Simulation summary

| Crystal | Symmetry | System | observed | Method | Remark | Result |
|---|---|---|---|---|---|---|
| Rb2NaIrBr6 | #164 | - | - | r²SCAN+rVV10 | - | electron density of states mass 3.0 m_e; effective density of conduction states at 300 K 1.3e+20 per cm³; distance to the next conduction band 0.49 eV; hole mass 3.6 m_e; hole density of states mass 6.1 m_e; effective density of valence states at 300 K 3.8e+20 per cm³ |
| Fe3Co4Ga | P4/mmm | - | - | r²SCAN | - | permittivity at 633 nm (ε1) -2.8; permittivity at 633 nm (ε2) 26 |
| Nb2Ti2BiSb | #107 | - | - | HSE | - | calculated band gap 0.00 eV |
| KClO2 | Cmcm | - | - | r²SCAN shifted to the HSE06 gap | - | refractive index at 589 nm (along a) 1.82; refractive index at 589 nm (along b) 1.61; refractive index at 589 nm (along c) 1.49 |
| RbPSe6 | #29 | on the r2SCAN+rVV10 structure | - | G0W0 from HSE06 | - | calculated band gap 3.18 eV |
| Na2AuF6 | P21/c | - | - | r²SCAN | - | energy of formation -1.97 eV/atom |
| KCu2PO4 | I4/mcm | - | - | HSE | - | energy of formation -1.67 eV/atom |
| scheelite-type barium tungsten oxide | - | +1.2% shear strain between [110] and [001] | - | GGA-PBEsol | - | lowest optical phonon at the zone centre (negative if imaginary) 58.59 cm⁻¹ |
| Tl3Cr2UTe6 | #12 | - | - | r²SCAN+rVV10 | - | states at the Fermi level 0.26 per eV per atom |
| TiSb2 on top of InP(001) | - | - | - | r²SCAN with HSE06 band edges | this method failed its lab check | electron barrier 0.37 eV; hole barrier 0.97 eV |
| PbAs2Te4 | R-3m | on the lattice of GeAs2Te4 | - | HSE | - | calculated band gap 0.52 eV |
| TmFe4B | #191 | - | - | GGA-PBEsol | - | resistivity at 300 K (a) 35 μΩ cm; resistivity at 300 K (c) 27 μΩ cm |
| In2Ta3S6 | #155 | - | - | r²SCAN | - | volume 22.4 Å³/atom |
| BaSrNiGa | #160 | - | - | r²SCAN+rVV10 | metallic, and in good metals electrons carry most of the heat | bulk over shear modulus 6.08; longitudinal sound speed 2.32 km/s; transverse sound speed 0.85 km/s; mean sound speed 0.97 km/s; Debye temperature 89 K; minimum lattice thermal conductivity 0.22 W/(m K) |
| NiFe2ZnN | #123 | - | - | HSE | doubtful: it includes the strain energy of another functional's geometry | energy of formation -0.08 eV/atom |
| Y2SiGeO7 | #11 | - | - | LDA | doubtful: it includes the strain energy of another functional's geometry | energy of formation -3.21 eV/atom |
| Tl2TiO3 | #62 | - | - | HSE | doubtful: the cells may differ in a second way, such as a distortion that only some of them made, so their differences needn't come from the stated change | calculated band gap 2.21 eV |
| chalcopyrite TlCuS2 | - | - | - | r²SCAN | - | rms displacement along one axis at 0 K (Tl) 0.039 Å; rms displacement along one axis at 0 K (Cu) 0.053 Å; rms displacement along one axis at 0 K (S) 0.052 Å |
| rhombohedral NdAlO3(11-20) contacted by face-centered cubic Au(111) | - | - | - | r²SCAN+rVV10 with HSE06 band edges | this method failed a lab check: a barrier's change between two metals on one substrate; 4f levels left out | electron barrier 2.32 eV; hole barrier 3.36 eV |
| CsYIn2Cl6 | R3 | - | - | r²SCAN | - | lattice constant a 8.019 Å; lattice constant c 19.03 Å |
| Al2Te3 | Cc | - | - | r²SCAN | - | shortest distance from Al to its first shell of neighbours 2.551 Å; longest distance from Al to its first shell of neighbours 2.689 Å |
| BaLaCuSi3 | #69 | - | - | r²SCAN | - | interband ε2 (3 eV) 15; interband ε2 (5 eV) 8.5 |
| Tb3WB7 | #63 | - | - | r²SCAN with spin–orbit coupling | The undoped crystal's own electrons and holes change the coefficient by 10 μV/K or more up to 10²¹ per cm³ at 300 K, up to 10²¹ at 600 K and up to 10²¹ at 900 K, and the second set's often at heavier doping and lower temperature too. Those values, of which some even have their sign reversed, hang on the overlap, and on giving electrons and holes the same relaxation time. r2SCAN can close a real gap. In the DFT code and without spin-orbit coupling, HSE06 gives these bands no gap | undoped conductivity over relaxation time (300 K) 39 ×10¹⁸ per Ω m s; undoped conductivity over relaxation time (600 K) 50 ×10¹⁸ per Ω m s; undoped conductivity over relaxation time (900 K) 60 ×10¹⁸ per Ω m s |
| chalcopyrite copper indium ditelluride | - | - | band gap 0.95 eV | MS2 | - | calculated band gap 0.26 eV |